| Crystal | Symmetry | System | Functional | Remark | Result | lab value |
|---|---|---|---|---|---|---|
| Ba3Pd2Sb4 | C2/m, no. 12 | - | r2SCAN+rVV10 | - | unscreened Drude plasma frequency ħω_p 1.92 eV; smallest eigenvalue of the unscreened plasma frequency tensor 1.28 eV; lowest volume plasmon energy Ep 11.11 eV; percentage of solar radiation absorbed by an opaque slab 59 %; visible light transmittance of a 10 nm film 34 %; energy width ΔE of the hyperbolic window 0.00 eV | - |
| AgBr2 (001) surface | P4/nmm, no. 129 | - | r2SCAN+rVV10 | - | γ_surf 0.16 J/m2 | - |
| PbPd5Sn | P4/mmm, no. 123 | - | r²SCAN | - | N(E) within ~0.2 eV of EF 0.249 states/eV per atom | - |
| N4PuSr3 | Fmm2, no. 42 | - | r²SCAN | - | energy above the convex hull 3 meV per atom; cohesive energy of the solid 4.51 eV atom⁻¹; density ρ 6.68 g/cm³; ΔHf (incl. SOC) -1.086 eV atom⁻¹ | - |
| cubic perovskite barium metatitanate | - | - | r2SCAN+D4 | - | bulk modulus K 183 GPa | bulk modulus 200 GPa (cubic perovskite) |
| Rb2CoF5 | Pmmm | - | r2SCAN+U shifted to the HSE06 gap | - | direct-transition absorption onset at α = 1 × 10⁴ cm⁻¹ 4.79 eV; calculated absorption onset relative to the band gap 0.69 eV; direct-transition absorption onset at α = 10 × 10⁴ cm⁻¹ 4.83 eV; direct-transition absorption coefficient α(589 nm) 0.00 per μm; photovoltaic efficiency limit of a 0.5 μm film from direct optical transitions 0.0 % | - |
| P6Pt4Sr | C2/c, no. 15 | hole-type charge carriers | HSE06+SOC | - | maximum S²σ/τ at room temperature 17 ×10¹⁰ W/(m K² s); maximum S²σ/τ at 600 K 36 ×10¹⁰ W/(m K² s); maximum S²σ/τ at 900 K 52 ×10¹⁰ W/(m K² s) | - |
| N6Ta3Y | P2_1/m, no. 11 | - | r2SCAN+rVV10 | - | calculated smallest direct gap 0.80 eV | - |
| C10H6CuN4O4 | P2_1/c, no. 14 | - | r2SCAN+rVV10 | - | on-site magnetic moment m_Cu 0.65 μ_B | - |
| ScZrRuIn | P4mm | - | r²SCAN | - | ΔHf -0.61 eV atom⁻¹ | - |
| Al2Cu4Mg3 (111) surface | C2/m, no. 12 | - | r²SCAN | - | γ_surf 1.41 J/m2 | - |
| InGa3Te2Se2 | Cm | -2% uniaxial strain along [010] | r2SCAN+D3(BJ) | - | calculated smallest direct gap 0.703 eV | - |
| BiCs3O3 (110) surface | P2_13, no. 198 | O-terminated, with CsO2 beneath, from the bulk band edges | HSE06 | - | surface ionization potential 4.66 eV | - |
| Mn2PtS6 | C2/m, no. 12 | - | r2SCAN+rVV10 | - | shear modulus 23.0 GPa; Young's modulus E 58.0 GPa; Poisson ratio 0.26; density ρ 4.80 g/cm³; bulk modulus B 30.7 GPa; elastic anisotropy index Aᵁ 6.6 | - |
| AlLi4MgPt2 | P-4m2, no. 115 | - | r²SCAN | - | ε′(633 nm) -16; imaginary dielectric function ε2(633 nm) 11 | - |
| β-carborundum | - | - | PBE | - | G (polycrystalline average) 186 GPa; tensile modulus (isotropic) 432 GPa; ν (polycrystalline) 0.161; elastic constant C11 383 GPa; elastic constant C12 128 GPa; elastic constant C13 128 GPa | shear modulus 168 GPa (β, single crystal, unrelaxed, resolved on {111}<110> slip system, from measured elastic constants), Young's modulus 414 GPa (polycrystal, chemically vapor-deposited), Poisson's ratio 0.17 (3C, 298 K, isotropic aggregate average from single-crystal elastic constants), C11 390 GPa (cubic), C12 142 GPa (β, single crystal, 298 K) |
| Bi2MnTe4 (manganese bismuth telluride) | R-3m, no. 166 | - | HSE06+D3 | D3 may have made this false | Mn spin moment 4.54 μ_B | ordered moment 4.04 μB (for Mn, 10 K, neutron powder diffraction) |
| GeHfO8Pb2 | Cmm2, no. 35 | - | PET-OMat-S (machine-learned potential) | - | bulk modulus K 156 GPa | - |
| largely disordered WY gate on a-HfO2, with 7 interfacial O atoms per nm² | - | - | r²SCAN | a learned potential made the glass | separated-electrode WF 3.167 eV | - |
| InO3Sb | R3m, no. 160 | - | r²SCAN | - | conduction-band density-of-states effective mass 0.48 m₀; conduction-band effective DOS at room temperature 8.5e+18 cm^-3; gap to the next-higher conduction band 1.70 eV; effective hole mass 2.2 m₀; density-of-states mass md* for holes 7.3 m₀; valence band effective density of states Nv at room temperature 4.9e+20 cm^-3 | - |
| Co3Ga2Zr | P-3m1, no. 164 | - | r²SCAN | metallic, and in good metals electrons carry most of the heat | K/G 1.93; longitudinal sound velocity 5.56 km/s; transverse wave speed cT 3.08 km/s; average sound velocity 3.43 km/s; Debye characteristic temperature 431 K; glass limit of κ_lat 1.2 W m-1 K-1 | - |
| BeLa3S7V | P6_3, no. 173 | 300 K | r²SCAN | - | cubic anharmonic force as a percentage of the harmonic force at classical thermal displacements 19; % of heat-carrying phonon scattering from 4ph processes 5; Wigner coherence term as a percentage of total κL 12 | - |
| Ba6Ru3O14 | P3 | (10-11) surface | r²SCAN | - | γ_surf 0.51 J/m2 | - |
| Ga2Pt3Y | P6_3/mmc, no. 194 | - | r²SCAN | metallic, and in good metals electrons carry most of the heat | K/G 2.55; longitudinal sound velocity 4.22 km/s; transverse wave speed cT 2.14 km/s; average sound velocity 2.40 km/s; Debye characteristic temperature 277 K; glass limit of κ_lat 0.71 W m-1 K-1 | - |